Calculations on TaAg2Cu3 in P4mm with PBEsol yield an elastic stiffness constant C33 of 179.2 GPa, an elastic stiffness constant C44 of 86.33 GPa, a νH of 0.361, a longitudinal acoustic velocity (polycrystalline average) of 4.375 km/s, a polycrystalline transverse sound velocity of 2.040 km/s and a Debye temperature from elastic wave velocities of 282.6 K.
With r2SCANh, we obtain for NiSO4·H2O in C2/c an elastic stiffness constant C33 of 101 GPa, an elastic stiffness constant C44 of 36.6 GPa and an elastic stiffness constant C66 of 27.3 GPa.
With optB88-vdW, we obtain for chalcopyrite AgGaSe2 in I-42d an elastic stiffness constant C33 of 60.7 GPa, an elastic stiffness constant C44 of 16.1 GPa and an elastic stiffness constant C66 of 24.7 GPa. In experiments on AgGaSe2 (I-42d), the C33 is 70.7 GPa (inelastic neutron scattering), the C44 is 21.2 GPa (inelastic neutron scattering) and the C66 is 24.7 GPa (inelastic neutron scattering).
Calculations on CdMg4Pd3 in R-3m, rhombohedral (on the lattice of Mg4Pd3Zn) with PBEsol yield an elastic stiffness constant C33 of 193.7 GPa, an elastic stiffness constant C44 of 31.84 GPa, a νH of 0.354, a longitudinal acoustic velocity (polycrystalline average) of 4.717 km/s, a polycrystalline transverse sound velocity of 2.241 km/s and a Debye temperature from elastic wave velocities of 298.6 K.
With HISS, we obtain for Cs2F4Mn in I4/mmm, tetragonal (remark: not the ground state) an elastic stiffness constant C33 of 51.51 GPa, an elastic stiffness constant C44 of 10.32 GPa, a highest spin magnetic moment among all atomic sites of 4.464 Bohr magnetons, a νH of 0.305, a longitudinal acoustic velocity (polycrystalline average) of 3.434 km/s and a polycrystalline transverse sound velocity of 1.819 km/s.
Calculations on S2Zr in R-3m, rhombohedral with rev-vdW-DF2 yield an elastic stiffness constant C33 of 34.51 GPa, an elastic stiffness constant C44 of 3.52 GPa and a νH of 0.286.
With r²SCAN, we obtain for rock-salt YbSe in Fm-3m an elastic stiffness constant C33 of 151 GPa, an elastic stiffness constant C44 of 32.7 GPa and an elastic stiffness constant C66 of 32.7 GPa.
With r²SCAN, we obtain for Al4Bi3Sb in I4mm, tetragonal (remark: doubtful: it relaxed to a cell whose proportions differ from the given one's by over 8%) an elastic stiffness constant C33 of 11.28 GPa, an elastic stiffness constant C44 of 6.99 GPa, a νH of 0.260, a longitudinal acoustic velocity (polycrystalline average) of 2.303 km/s, a polycrystalline transverse sound velocity of 1.311 km/s and a Debye temperature from elastic wave velocities of 138.9 K.
With PBEsol, we obtain for Ag3Cs3P2 in R-3m, rhombohedral an elastic stiffness constant C33 of 45.08 GPa, an elastic stiffness constant C44 of 9.21 GPa, a νH of 0.340, a longitudinal acoustic velocity (polycrystalline average) of 2.550 km/s, a polycrystalline transverse sound velocity of 1.255 km/s and a Debye temperature from elastic wave velocities of 134.6 K.
Calculations on MgSc3Pd2 in P4/mmm with HSE06 yield an elastic stiffness constant C33 of 92.87 GPa, an elastic stiffness constant C44 of 47.42 GPa, a νH of 0.273, a longitudinal acoustic velocity (polycrystalline average) of 5.091 km/s, a polycrystalline transverse sound velocity of 2.844 km/s and a Debye temperature from elastic wave velocities of 349.3 K.
With r²SCAN, we obtain for LuCu3P2 in P-3m1 an elastic stiffness constant C33 of 157.0 GPa, an elastic stiffness constant C44 of 35.03 GPa, a νH of 0.382, a longitudinal acoustic velocity (polycrystalline average) of 4.499 km/s, a polycrystalline transverse sound velocity of 1.964 km/s and a Debye temperature from elastic wave velocities of 271.2 K.
Calculations on FeTi5 in P4/mmm, tetragonal with HSE06 yield an elastic stiffness constant C33 of 203.4 GPa, an elastic stiffness constant C44 of 90.70 GPa, a νH of 0.267, a longitudinal acoustic velocity (polycrystalline average) of 6.790 km/s, a polycrystalline transverse sound velocity of 3.826 km/s and a Debye temperature from elastic wave velocities of 506.4 K.
Calculations on Ge3Ru4V in I4/mmm, tetragonal with PBEsol yield an elastic stiffness constant C33 of 412.1 GPa, an elastic stiffness constant C44 of 77.12 GPa, a highest spin magnetic moment among all atomic sites of 0.777 Bohr magnetons, a νH of 0.331, a longitudinal acoustic velocity (polycrystalline average) of 5.987 km/s and a polycrystalline transverse sound velocity of 3.009 km/s.
With BEEF-vdW, we obtain for zinc-blende InP in F-43m, cubic an elastic stiffness constant C33 of 84.3 GPa, an elastic stiffness constant C44 of 40.3 GPa and an elastic stiffness constant C66 of 40.3 GPa. In experiments on InP (F-43m), the C44 is 46 GPa (single crystal, 298 K).
With r2SCAN0, we obtain for B12Zr in Fm-3m, cubic an elastic stiffness constant C33 of 443 GPa, an elastic stiffness constant C44 of 279 GPa and an elastic stiffness constant C66 of 279 GPa. Experiment gives B12Zr (Fm-3m) a C44 of 265 GPa (low-temperature measurement).
With r2SCAN0, we obtain for bixbyite In2O3 an elastic stiffness constant C33 of 279 GPa, an elastic stiffness constant C44 of 72.8 GPa and an elastic stiffness constant C66 of 72.8 GPa.
Calculations on Al8As7Sb in P-4m2 with PBEsol yield an elastic stiffness constant C33 of 102.8 GPa, an elastic stiffness constant C44 of 49.04 GPa, a νH of 0.269, an empirical-model Hv of 5.729 GPa, a longitudinal acoustic velocity (polycrystalline average) of 5.620 km/s and a polycrystalline transverse sound velocity of 3.162 km/s.
With PBEsol, we obtain for NbRhAl5 in P4/mmm an elastic stiffness constant C33 of 249.5 GPa, an elastic stiffness constant C44 of 78.97 GPa, a νH of 0.276, a longitudinal acoustic velocity (polycrystalline average) of 6.816 km/s, a polycrystalline transverse sound velocity of 3.792 km/s and a Debye temperature from elastic wave velocities of 499.2 K.
With rVV10, we obtain for body-centered cubic Mo an elastic stiffness constant C33 of 448 GPa, an elastic stiffness constant C44 of 104 GPa and an elastic stiffness constant C66 of 104 GPa. In the lab, it shows a C44 of 110 GPa (single crystal, 293 K, ultrasonic).
With PBEsol, we obtain for Mn3Pb in P4mm an elastic stiffness constant C33 of 144.9 GPa, an elastic stiffness constant C44 of 76.49 GPa, a Γ-point frequency of the computational cell's topmost phonon branch of 250.0 cm-1, a highest spin magnetic moment among all atomic sites of 2.970 Bohr magnetons, a νH of 0.273 and a longitudinal acoustic velocity (polycrystalline average) of 4.175 km/s.
With PBEsol, we obtain for As2NbSi2Ti in P4mm, tetragonal an elastic stiffness constant C33 of 309.1 GPa, an elastic stiffness constant C44 of 101.0 GPa, an unscreened plasma energy averaged over polarisation directions of 3.489 eV, an intraband plasma frequency ωp (E ∥ ab) of 4.010 eV, a bare c-axis plasma frequency ωp,c of 2.086 eV and a product of resistivity and electron mean free path, averaged over directions of 20.18 10⁻¹⁶ Ω m².
With AM05, we obtain for hcp Co in P63/mmc an elastic stiffness constant C33 of 478 GPa, an elastic stiffness constant C44 of 114 GPa and an elastic stiffness constant C66 of 115 GPa. As measured, it has a C33 of 358 GPa (hexagonal, 298 K), a C44 of 75.3 GPa and a C66 of 71 GPa (hcp, 298 K).
With r²SCAN, we obtain for Cl4I2Rb2Te in I4/m, tetragonal (on the lattice of Cs2TeCl4I2) an elastic stiffness constant C33 of 11.57 GPa, an elastic stiffness constant C44 of 4.78 GPa, a νH of 0.286, a longitudinal acoustic velocity (polycrystalline average) of 1.865 km/s, a polycrystalline transverse sound velocity of 1.020 km/s and a Debye temperature from elastic wave velocities of 101.1 K.
Calculations on hexagonal CW with PBE yield an elastic stiffness constant C33 of 945 GPa, an elastic stiffness constant C44 of 300 GPa and an elastic stiffness constant C66 of 234 GPa. In experiments on CW (P-6m2), the C33 is 972 GPa (single crystal, ultrasonic pulse-echo) and the C44 is 328 GPa (single crystal, ultrasonic pulse-echo).